Computed values

Q: What does DD-RSH-CAM give for orthorhombic tetraindium tritelluride (space group Pnnm, #58)?
A: The calculated band gap by DD-RSH-CAM is 0.61 eV.
Measurements on it find a band gap of 0.46 eV.